Simulation summary

LaNi2P2 (I4/mmm, No. 139), under 7.5 GPa by PBEsol+DMFT → electronic specific heat coefficient 4.550 mJ/(mol K²); vs experiment: LaNi2P2 (I4/mmm): Sommerfeld coefficient 7.4 mJ/(mol K²) (at low temperatures, from the heat capacity, on a polycrystal)
La3Ni2N6 (I4/mmm, No. 139), under 1.5 GPa by PBEsol+DMFT → electronic specific heat coefficient 9.68 mJ/(mol K²)
RuPtNiAl3 (P4mm) by PBEsol+DMFT → electronic specific heat coefficient 4.176 mJ/(mol K²)
Sc3Pd2Cu (P4/mmm, No. 123) by PBEsol+DMFT → electronic specific heat coefficient 8.778 mJ/(mol K²)
WC-type NbN, biaxial ε∥ = -3%, (10-10) plane by PBEsol+DMFT → electronic specific heat coefficient 0.464 mJ/(mol K²); vs experiment: unstrained NbN (phase not stated): Sommerfeld coefficient 2.6 mJ/(mol K²) (low-temperature specific heat)
NiAu2Zn (P4mm, No. 99) by PBEsol+DMFT → electronic specific heat coefficient 5.596 mJ/(mol K²)
MoCu5 (Cmmm, No. 65), in the unit cell of MoNi5 by PBEsol+DMFT → electronic specific heat coefficient 16.650 mJ/(mol K²)
Ni, ε_[111] = -1.5%, uniaxial by PBEsol+DMFT → electronic specific heat coefficient 21.76 mJ/(mol K²); vs experiment: unstrained Ni (Fm-3m): Sommerfeld coefficient 7.3 mJ/(mol K²) (calorimetry)
CoTi2S4 (C2/m, No. 12) by PBEsol+DMFT → electronic specific heat coefficient 25.557 mJ/(mol K²)
TiRhCoZn (F-43m, No. 216) by PBEsol+DMFT → electronic specific heat coefficient 1.624 mJ/(mol K²)
CoNi2, film, in (001) orientation,, approximately 10 Å thick, with Si on the outermost Ni sites by PBEsol+DMFT → electronic specific heat coefficient 48.93 mJ/(mol K²)
AlNi2Cu5 (C2/m) by PBEsol+DMFT → electronic specific heat coefficient 9.024 mJ/(mol K²)